Simulation summary

- wurtzite GaN (space group P63mc), -0.75% biaxial strain in the (0001) plane: GGA-PBE theoretical band gap 1.98 eV; vs experiment: unstrained GaN (wurtzite, P63mc): band gap = 3.5 eV
- InGaS2 (space group P-3m1), sheet, 2 layers: PBE+D3(BJ) cleavage energy 0.28 J/m²